Formula & Space group & Case & Functional & Remark & Result & observed \\
\hline
Zr$_4$CNS$_2$ & P$\bar{3}$m1 & - & r²SCAN & - & unscreened plasma energy of free electrons 4.20 eV; least unscreened plasma energy over polarisations 2.91 eV; lowest plasmon 19.92 eV; plasmonic quality −ε1/ε2 at 633 nm 0.22; sunlight absorbed by an opaque piece 44 %; daylight through a 10 nm film 35 % & - \\
CrMgP$_2$O$_7$ & P$\bar{1}$ & - & r²SCAN+U & - & site moments (Cr) 3.11 μB & - \\
Ga$_7$PdLa$_2$(112) slab & P4mm & terminated by 2 Ga over La$_2$Ga$_4$ & r²SCAN & - & work function 4.1 eV & - \\
Ru(10$\bar{1}$1)/1L-PtS$_2$ & - & - & r²SCAN+rVV10 & the sheet didn't stay whole & unrelaxed work of separation 2.441 J/m²; spacing 1.90 Å; work function of the contact 5.048 eV; change of vacuum level on adding the sheet 0.419 eV & - \\
TiPt6Ga & P4/mmm & - & r²SCAN & metallic, and in good metals electrons carry most of the heat & bulk over shear modulus 2.71; longitudinal sound speed 4.54 km/s; transverse sound speed 2.26 km/s; mean sound speed 2.53 km/s; Debye temperature 306 K; minimum lattice thermal conductivity 0.83 W/(m K) & - \\
C$_6$H$_{20}$I$_4$N$_2$O$_2$Pb & P2$_1$/c & - & r²SCAN+rVV10 & - & elastic constant (C46) 1.5 GPa & - \\
CuAu-type HgZr & - & - & GGA-PBEsol & - & volume 20 Å³/atom & volume = 20.65 Å³/atom (diffraction) \\
Zr3PtAu2Al3 & P-62m & - & r²SCAN & - & shear modulus 75.8 GPa; Young's modulus 195 GPa; Poisson ratio 0.29; density 9.55 g/cm³; hydrostatic bulk modulus 152 GPa; universal anisotropy index 0.33 & - \\
RuRa$_2$LiO$_6$ & Fm$\bar{3}$m & - & r²SCAN & - & site moments (Ru) 0.56 μB & - \\
Sb$_2$AlAs$_3$ & P$\bar{3}$m1 & - & PET-MAD-S 1.6 (machine-learned potential) & - & elastic constant C44 48.20 GPa; Poisson's ratio (Hill average) 0.263; longitudinal speed of sound in a polycrystal 4.464 km/s; transverse speed of sound in a polycrystal 2.531 km/s; elastic Debye temperature 297.1 K & - \\
La4SiO2 & Cmcm & - & r²SCAN & - & elastic constant (C44) 42.7 GPa; elastic constant (C55) 46.8 GPa; elastic constant (C66) 48.4 GPa & - \\
Al$_2$Au$_3$Pd & C2/m & - & r²SCAN & - & resistivity times mean free path along worst axis 16.6 ×10⁻¹⁶ Ω m² & - \\
C16H24N2NiO14S2 & P-1 & - & r²SCAN+rVV10 & - & hole mass (along a) 1.6 m_e; hole mass (at 18° from c) 34 m_e & - \\
MgSr$_2$Sb$_2$ & Cmc2$_1$ & interstitial strontium (Sr$_{i}$), in the growth that favours it most & r²SCAN+rVV10 with HSE06 band edges & - & formation energy with Fermi level at valence band top (charge +2) -0.64 eV; formation energy with Fermi level at valence band top (charge +1) 0.64 eV; formation energy with Fermi level at valence band top (charge 0) 1.98 eV & - \\
tetragonal LaCuOS(102)/cubic SrTiO$_3$(100) stack & - & - & r²SCAN+rVV10 with HSE06 band edges & - & valence offset (film less substrate) 1.85 eV; conduction offset (film less substrate) 1.37 eV & - \\
AuCu7 & Fm-3m & - & LDA & - & formation energy 0.0 eV/atom & - \\
Ag$_3$SbI$_2$Cl$_6$ & C2/m & - & r²SCAN+rVV10 & - & energy above hull 53 meV/atom; cohesive energy 2.57 eV/atom; density 4.67 g/cm³; formation energy with spin-orbit coupling -0.642 eV/atom & - \\
SnHgAg$_2$SeS$_3$ & Cm & conduction electrons & HSE06 + spin-orbit coupling & - & Seebeck coefficient at 900 K (doping 1e+18 per cm³) -369 μV/K; Seebeck coefficient at 900 K (doping 1e+19 per cm³) -196 μV/K; Seebeck coefficient at 900 K (doping 1e+20 per cm³) -73 μV/K & - \\
In$_2$Ca$_5$P$_6$ & Pbam & - & r²SCAN & - & mean Bader charge (Ca) 1.44 e; mean Bader charge (In) 0.71 e; mean Bader charge (P) -1.44 e & - \\
AuAsF$_6$ & Ia$\bar{3}$ & - & r²SCAN & - & mean electron effective mass 0.50 m_e & - \\
MoPt3 & Pmmm & - & HSE & - & volume 15 Å³/atom & - \\
Ga$_5$IrNi$_4$ & P4/mmm & - & r²SCAN & - & interband ε2 (0.5 eV) 46; interband ε2 (0.75 eV) 17; interband ε2 (1 eV) 9.2; interband ε2 (1.25 eV) 14; interband ε2 (1.5 eV) 14; interband ε2 (2 eV) 11 & - \\
Zn$_2$MgS$_3$ & R3m & on the lattice of CdZn2S3 & mTASK & - & computed band gap 4.4 eV & - \\
Au$_2$Sr$_2$Ge & C2/m & - & r²SCAN & - & states at the Fermi level per eV per atom of its element (Sr 4d) 0.35; states at the Fermi level per eV per atom of its element (Au 5d) 0.088; states at the Fermi level per eV per atom of its element (Ge 4s) 0.013; states at the Fermi level per eV per atom of its element (Ge 4p) 0.85 & - \\